Computed values

Formula & Symmetry & Theory & Cell volume per atom [Å³/atom] & experiment \\
\hline
LiNbO3 & I4mm & r2SCAN meta-GGA & 14.5 & LiNbO3 (R3c): volume 10.61 Å³/atom (293 K, diffraction) \\